Computed values

Calculations on monoclinic Sc3Cu2Zn4 in C2/m with r²SCAN yield a volume of 16.4 Å³ per atom. Calculations on NiAlSn in F-43m with GGA-PBEsol yield a volume of 16.9 Å³ per atom. Calculations on orthorhombic Al3PAs2 in Imm2 (at 2 GPa) with GFN1-xTB (tight binding) yield a volume of 20.9 Å³ per atom. Calculations on rhombohedral BaMg4SnBi2 in R-3m with HSE yield a volume of 31.0 Å³ per atom. Calculations on orthorhombic NbCoAu in Cmcm with r²SCAN yield a volume of 15.4 Å³ per atom. Calculations on tetragonal Lu2ScInN in P4/mmm with revTPSS yield a volume of 17.7 Å³ per atom. Calculations on orthorhombic Ti9Fe4Ir3Bi2 in Imm2 with r²SCAN yield a volume of 16.4 Å³ per atom. Calculations on tetragonal NaAu3ZrTe4 in P-42m with GGA-PBEsol yield a volume of 29.7 Å³ per atom. Calculations on monoclinic Lu3Sc3P2As3Sb in Cm with HSE yield a volume of 22.0 Å³ per atom. Calculations on orthorhombic Ge5Si2C in Cmm2 with GGA-PBEsol yield a volume of 18.8 Å³ per atom. When unstrained Ba2Tl2O5 (Pnma) is measured, the volume is 18.17 Å³/atom (diffraction). Calculations on Ba2Tl2O5 in Ima2 (-1.2% biaxial strain in the (001) plane) with GGA-PBEsol yield a volume of 17.8 Å³ per atom. With r²SCAN, we obtain for tetragonal Mn3Fe3PtNi in P4mm a volume of 13.4 Å³ per atom. With r2SCAN+rVV10, we obtain for triclinic ZrTaV2Se6 in P-1 a volume of 20.8 Å³ per atom. With r²SCAN, we obtain for rhombohedral ZnIn2SnO6 in R3 a volume of 12.1 Å³ per atom. With r²SCAN, we obtain for rhombohedral Ag3Mn3VSe8 in R-3m a volume of 20.9 Å³ per atom. With r²SCAN, we obtain for tetragonal Ti4FeIr in P4/mmm a volume of 14.7 Å³ per atom. With r2SCAN+rVV10, we obtain for a random alloy of Nb3Te3S in P63/m a volume of 24.4 Å³ per atom. With HSE, we obtain for tetragonal CsNaZn2P2 in P4mm a volume of 24.7 Å³ per atom. With r2SCAN+rVV10, we obtain for AgBi4Cu3O4S4 in P-42m a volume of 16.3 Å³ per atom. Calculations on monoclinic K2Hg2PtCl8 in C2/m with r2SCAN+rVV10 yield a volume of 25.9 Å³ per atom. Calculations on tetragonal K4TiS4 in P42/nmc with r2SCAN+rVV10 yield a volume of 29.1 Å³ per atom. With r²SCAN, we obtain for rhombohedral Y3ScO6 in R-3 a volume of 14.1 Å³ per atom. Calculations on trigonal TiCu2P2 in P-3m1 with r²SCAN yield a volume of 14.2 Å³ per atom. Calculations on orthorhombic BaSr3Cu8(BO3)8 in P222 with r²SCAN yield a volume of 12.6 Å³ per atom. With r²SCAN, we obtain for orthorhombic La2NiSb in Pnma (+1% uniaxial strain along [001]) a volume of 28.0 Å³ per atom. With GGA-PBEsol, we obtain for tetragonal In2Ga2BN5 in I-4m2 a volume of 11.5 Å³ per atom. With r²SCAN, we obtain for Nb3BeC in Cmcm a volume of 13.8 Å³ per atom. With r²SCAN, we obtain for tetragonal ZrCu2Si2 in P4/nmm a volume of 14.3 Å³ per atom. With r²SCAN, we obtain for tetragonal BaAg2BSe4 in I-42m a volume of 23.6 Å³ per atom. Calculations on rhombohedral NaIn2PuBr6 in R3 with r2SCAN+U yield a volume of 35.9 Å³ per atom. Calculations on Au2InGaSe2Te2 in C2 with GGA-PBEsol yield a volume of 28.3 Å³ per atom. Calculations on monoclinic Tl3AcSc2Te6 in C2/m with r2SCAN+rVV10 yield a volume of 33.9 Å³ per atom.